Simulation summary

Crystal; Symmetry; Case; Method; Remark; Result; experimental value
C (carbon); Fd-3m; Be_{C}-O_{C} pair; r2SCAN meta-GGA; -; "(1+/0) charge transition level above the VBM 0.08 eV; (0/1−) charge transition level above the VBM 1.70 eV; (1−/2−) charge transition level above the VBM 4.03 eV"; -
LaIr2Si; Cmcm; -; r2SCAN meta-GGA; -; ρλ product along the least favorable axis 38.6 ×10⁻¹⁶ Ω m²; -
L12 Mn3Ge; Pm-3m; dilute Ag solute; r2SCAN meta-GGA; "it replaces Mn; with a chemical potential of -0.05 eV for the replaced atom"; solution enthalpy referenced to the pure solute element 0.84 eV; -
normal spinel magnesium aluminum oxide; -; -0.5% biaxial strain in the (110) plane; r2SCANh; -; calculated minimum direct band gap 7.145 eV; -
LaZr2Cu; P4mm; -; r2SCAN meta-GGA; -; density of states at the Fermi level 0.70 per eV per atom; -
Tl2Cu2SnS4; Ibam; -; PBE+D3; D3 may have made this false; average volume per atom 23.6 Å³ per atom; volume 22.58 Å³/atom (175 K, diffraction)
Ca4ZnCoSi4O14; P-4; -; HSE06 hybrid DFT; -; "optical permittivity ε_opt 2.81; refractive index 1.68; optical birefringence 0.015; below-bandgap Fresnel reflectance 0.064; αel 27.4 Å³ per formula unit"; -
Zr5TaZn4(110) surface; P4/mmm; 9.4 Å film; DFT (PBEsol); -; work function 4.12 eV; -
CrB-type vanadium monoboride; -; -; r2SCAN meta-GGA; -; average volume per atom 9.0 Å³ per atom; volume 9.43 Å³/atom (diffraction)
defect chalcopyrite zinc selenogallate; -; point defect Se_{Zn}, in the growth that favours it most; r2SCAN with HSE06 band edges; -; energy of defect formation with the Fermi level at the gap centre 1.37 eV; -
cuprite (dicopper oxide); -; Na_{Cu}-Va_{Cu} pair; HSE06 hybrid DFT; -; total spin moment for q = -1 0 Bohr magnetons; -
ZrCoGe; Pnma; -; optB88-vdW; -; average DOS within approximately ±0.4 eV of the Fermi level 0.728 states/eV per atom; -